Calculated properties

compound; space group; system; functional; remark; result; observed
LaSc2; P-3m1; -; r²SCAN; -; "net magnetization 0.095 T; spin polarization at EF 6 %"; -
orthorhombic MgGaAl; #62; gap: HSE06, wavelength: 193, period: 100, width: 30, height: 300; r2SCAN, with independent particles; -; "index of refraction of the film at 193 nm 0.29; imaginary refractive index k of the film at 193 nm 2.16"; -
MnCrS4; P2/m; -; r2SCAN+rVV10; -; density of states at the Fermi level 0.35 per eV per atom; -
monoclinic MgPt2; #12; -; r²SCAN; -; "bare Drude plasma energy 4.79 eV; minimum unscreened plasma energy over polarizations 3.93 eV; quasi-static Q_LSPR (−ε1/ε2) at 633 nm 0.28; solar absorptance at zero transmittance 35 %; visible light transmission (VLT) through a 10 nm film 24 %; width of the energy range where the principal components of Re ε differ in sign 0.00 eV"; -
monoclinic K3NdSm2Te6; #12; -; HSE06; 4f levels left out; calculated bandgap 1.9 eV; -
rhombohedral FeIn2AlO6; #146; for T = 300 K; r2SCAN+U; -; "median phonon mean free path for heat conduction 97 nm; v_median of heat-carrying phonons 3.7 km s⁻¹; median lifetime of heat-carrying phonons 24 ps"; -
Cu2Sb-type manganese aluminum germanide; -; at 5 GPa; r²SCAN; -; "a-axis length 3.802 Å; lattice parameter c 5.917 Å; mass density 6.001 g/cm^3; mean nearest-neighbor separation 2.489 Å; minimum first-shell distance around Al 2.468 Å; largest Al–ligand distance in the first coordination shell 2.691 Å"; "MnAlGe (P4/nmm) at ambient pressure: a = 3.914 Å; MnAlGe (tetragonal, P4/nmm) at ambient pressure: density 5.65 g/cm³"
hexagonal Hf2Ni12P7; #174; neutral Hf monovacancy, Wyckoff position 1d (1/3, 2/3, 0.5), Hf-rich conditions; r²SCAN; -; "formation energy before geometry optimization 2.73 eV; change in total magnetization 0.0 μ_B"; -
monoclinic Au7Ag5; #12; -; r2SCAN+SOC; -; DOS within ~0.4 eV of EF 0.259 states/eV per atom; -
tetragonal PdIn2Sn2; #141; -; r²SCAN; -; calculated Eg^SOC 0.00 eV; -
rhombohedral HgSn12Se24; #148; -; r2SCAN+rVV10; -; "mass density 5.88 g/cm^3; energy relative to competing phases 31 meV per atom; cohesive energy per atom 3.30 eV per atom; density of states at the Fermi level 0.30 per eV per atom"; -
rhombohedral NaBa3NbS6; #167; -; r2SCAN+rVV10 shifted to the HSE06 gap; -; "ordinary refractive index at 589 nm 3.44; refractive index n in the crystallographic c direction at λ = 589 nm 3.31"; -
tetragonal Ti4RuCo4Ni; #123; -; PBEsol; -; DOS within ~0.2 eV of EF 0.974 states/eV per atom; -
monoclinic GdCu2O4; #15; -; r2SCAN shifted to the HSE06 gap; -; "calculated onset–gap separation (E_onset − E_gap) 0.05 eV; absorption threshold for vertical transitions at α = 10 μm⁻¹ 1.91 eV; α_direct at λ = 589 nm 18 per μm; ideal solar cell efficiency η (thickness L = 0.5 μm, direct absorption) 21.7 %"; -
orthorhombic TiCuZnSn; #47; -; r²SCAN; -; "DOS within ~0.2 eV of EF 0.406 states/eV per atom; mean carrier speed at the Fermi energy 4.977 10⁵ m/s"; -
rhombohedral K2Cu2OsO6; #166; -; HSE06; -; "calculated lowest direct bandgap 0.60 eV; calculated Eg^SOC 0.36 eV; calculated minimum vertical band gap in the presence of SOC 0.41 eV"; -
monoclinic SrGa2Ge2O8; #14; H interstitial, growth conditions most conducive to defect formation; r2SCAN with HSE06 band edges; -; "E_form at the VBM (q = +1) -2.40 eV; E_form at the VBM (q = -1) 6.15 eV"; -
CaCeCuSe3; Cmcm; -; r2SCAN+rVV10 shifted to the HSE06 gap; -; "calculated onset–gap separation (E_onset − E_gap) 1.43 eV; absorption threshold for vertical transitions at α = 10 μm⁻¹ 3.76 eV; α_direct at λ = 589 nm 0.00 per μm; ideal solar cell efficiency η (thickness L = 0.5 μm, direct absorption) 5.3 %"; -
tetragonal BaCo2Ge2; #139; -; r²SCAN; -; total magnetic moment per atom 0.0 μB/atom; -
a-In-Sn-Al-O (cation ratio In:Sn:Al = 71:18:11); -; -; r2SCAN+rVV10; "a learned potential made the glass; this method failed its lab check; its conductivities tend to be low"; "κ at 300 K in the Allen-Feldman model 0.777 W/mK; thermal diffusivity (300 K) 0.315 mm²/s"; -
Sr3MgGeN4; Pnna; -; HSE06; -; "electronic contribution to the dielectric constant 5.00; refractive index n 2.24; birefringence 0.039; normal-incidence reflectance below the band gap 0.146; electronic polarizability volume 20.1 Å³ per formula unit"; -
Zr4In2CO; P-3m1; -; r²SCAN; -; density of states at the Fermi level 0.49 per eV per atom; -
In0.25Al0.75P/Hg0.125Zn0.5Cd0.375S on Ge(110); -; -; HSE06 + spin-orbit coupling; -; "valence band offset of In0.25Al0.75P with respect to Hg0.125Zn0.5Cd0.375S 0.699 eV; calculated band gap of In0.25Al0.75P 2.155 eV; calculated band gap of Hg0.125Zn0.5Cd0.375S 2.257 eV"; -
Zr2Ti3Ge4; P21/c; -; r²SCAN; -; "EFG tensor eigenvalue Vzz for Zr 2.31 ×10²¹ V/m²; electric field gradient asymmetry η at the zirconium nucleus 0.55; magnitude of the Zr quadrupole coupling constant 9.82 MHz; highest pure quadrupole resonance frequency of zirconium 2.80 MHz"; -
AgNO3; Pbca; holes; HSE06 + spin-orbit coupling; -; "(PF/τ)_max (300 K) 5.3 ×10¹⁰ W/(m K² s); (PF/τ)_max (600 K) 7.7 ×10¹⁰ W/(m K² s)"; -
ScPt(110) (Pm-3m) with a Mo(110) (Im-3m) overlayer; -; -; r2SCAN+rVV10; -; "interfacial work of separation 3.59 J/m²; minimum atom–atom distance between film and substrate 2.56 Å; CPD 1.11 eV"; -
tetragonal YbTcIrSi2; #119; -; r²SCAN; -; N(EF) with SOC 1.62 per eV per atom; -
tetragonal ScPd2Cu; #139; -; rev-vdW-DF2; -; mean atomic volume 15 Å³ per atom; -
tetragonal MgIr2Si2; #139; -; r²SCAN; -; "avg. Bader charge (Mg) 1.67 e; avg. Bader charge (Ir) -1.81 e; avg. Bader charge (Si) 0.98 e"; -
V2AlC(10-10) (P6_3/mmc) with a PtSn(10-11) (P6_3/mmc) overlayer; -; -; r2SCAN+rVV10; -; "interfacial work of separation 2.38 J/m²; minimum atom–atom distance between film and substrate 2.07 Å; CPD 0.273 eV"; -
2H-MoS2; P63/mmc; interstitial Mg; r2SCAN+rVV10 with HSE06 band edges; further charges may be stable; "ε(+2/+1) − Ev 1.17 eV; Ec − ε(+2/+1) 0.30 eV; ε(+1/0) − Ev 1.38 eV; Ec − ε(+1/0) 0.09 eV"; -
monoclinic KFeSe2; #15; (100)-oriented surface; r2SCAN+rVV10; -; surface energy σ 0.5 J/m²; -